First-principles data

RPBE predicts that orthorhombic HfWO5 (space group No. 31) (+2% (010) biaxial strain, out-of-plane dimension fixed) has a hole mass (harmonic mean over directions) of 4.015 m_e.

r2SCAN+U+rVV10 predicts that orthorhombic ferrous chloride (space group No. 58) has a largest altermagnetic splitting of 0.37 eV, a mean altermagnetic splitting of 0.061 eV and a lead of the best altermagnetic order over the best other of 7.7 meV per magnetic atom.

HSE06@PBE predicts that aluminum arsenide(110) (6.1 Å thick) has a surface ionization energy of 5.76 eV. In experiments on AlAs (F-43m), the surface ionisation energy is 6 eV.

DFT-r2SCAN gives manganochromite (manganese chromite) a largest atomic moment of 3.93 μB, a magnetisation of 0.16 T and a lead of parallel spins over the best other order of -45.3 meV per magnetic atom. Experimentally, it has a saturation moment per atom of 0.171 μB (spinel, 4 K).

DFT-PBEsol predicts that rhombohedral AlBNAs (space group No. 160) (-1% [0001] uniaxial strain) has a transverse speed of sound in a polycrystal of 4.933 km/s and an elastic Debye temperature of 705.4 K.

r2SCAN+rVV10, averaged at 300 K gives orthorhombic SnGeS2 (space group No. 31) a mean hole mass of 0.46 mₑ.

DFT-r2SCAN predicts that Rb2In4O7 (space group P-31m) has a density of 6.05 g/cm³, an energy above competing phases of 13 meV/atom and a cohesive energy of 4.15 eV/atom. When it is measured, the density is 6.13 g/cm³ (calculated from X-ray cell).

DFT-HSE06 predicts that trigonal Na2ThP2 (space group No. 164) has a theoretical least direct gap of 2.24 eV.

r2SCAN+rVV10 gives trigonal scandium dichloride (space group No. 164) a volume of 22.0 Å³/atom.

DFT-r2SCAN gives Sc3NiAl5 (space group P-62m) a formation energy of -0.59 eV/atom.

DFT-r2SCAN predicts that tetragonal LaPd2O4 (space group No. 88) has a density of 7.60 g/cm³, an energy above competing phases of -33 meV/atom, a cohesive energy of 5.12 eV/atom and a states at Fermi level of 0.54 per eV per atom.

DFT-r2SCAN predicts that monoclinic BaMgZnBi2 (space group No. 10) has a density of 6.56 g/cm³, an energy above competing phases of 35 meV/atom and a cohesive energy of 2.58 eV/atom.

DFT-r2SCAN predicts that KTaO3 (space group Pm-3m) (-3.6% biaxial strain in the (001) plane, other dimensions held) has a mean distance to the nearest neighbour of 2.100 Å, a shortest distance from K to its first shell of neighbours of 2.724 Å and a longest distance from K to its first shell of neighbours of 2.775 Å.

r2SCAN+U+rVV10 gives NaNiPO4·3H2O (space group P3) a formation energy of -1.55 eV/atom.

DFT-r2SCAN predicts that tetragonal LaTa2Si2C (space group No. 123) has a shear modulus of 102 GPa and a Young's modulus of 253 GPa.

rev-vdW-DF2 gives trigonal mercuric chloride (space group No. 164) a density of 5.83 g/cm³ and an energy above competing phases of 36 meV/atom. As measured, HgCl2 (Pnma) has a density of 5.44 g/cm³.

r2SCAN+U gives triclinic NiMnOF2 (space group No. 2) a largest atomic moment of 4.06 μB, a magnetisation of 0.60 T and a lead of parallel spins over the best other order of -53 meV per magnetic atom.

DFT-r2SCAN predicts that hexagonal Zr6Sn2Si (space group No. 189) has a magnetic moment of 0.00 μB/atom.

DFT-PBE predicts that rhombohedral KCrSe2 (space group No. 166) has a volume of 23.9 Å³/atom.

DFT-HSE06 gives K3InP2 (space group Ibam) a theoretical least direct gap of 1.52 eV and a density of 2.56 g/cm³. Experiment gives K3InP2 (Ibam) a density of 2.58 g/cm³ (orthorhombic, X-ray density).

DFT-r2SCAN gives tetragonal KNi2Sb2 (space group No. 139) a formation energy of -0.26 eV/atom.

DFT-r2SCAN predicts that orthorhombic Ba2BeAs2 (space group No. 64) has a theoretical band gap of 1.03 eV.

r2SCAN+rVV10 gives Sc2Sb (space group P4/nmm) (remark: the magnetic order is undecided) a magnetic moment of 0.13 μB/atom.

r2SCAN+rVV10 predicts that triclinic K2Si5S11 (space group No. 1) has a volume of 22.9 Å³/atom.

DFT-PBEsol gives rhombohedral Y2ScGaN4 (space group No. 166) a bulk modulus of 187 GPa.

DFT-r2SCAN predicts that cubic ScZrCo2 (space group No. 225) has a magnetic moment of 0.30 μB/atom.

WC gives orthorhombic silicon carbide (space group No. 44) a volume of 11.3 Å³/atom. In experiments on SiC (R3m), the volume is 10.33 Å³/atom (diffraction).

r2SCAN+rVV10 predicts that trigonal Mg5Zn3Ta4O18 (space group No. 143) has a formation energy of -2.85 eV/atom.

r2SCANh predicts that CaCuN (space group P42/mmc) has a formation energy of -0.66 eV/atom.

DFT-r2SCAN gives cubic Ra2ScSbO6 (space group No. 225) a magnetic moment of 0.00 μB/atom.

r2SCAN+rVV10 predicts that monoclinic Fr2ThI4Br2 (space group No. 12) (spin-restricted) has a density of 5.50 g/cm³.

DFT (LDA) gives cubic La4As3P (space group No. 221) a theoretical band gap of 0.00 eV.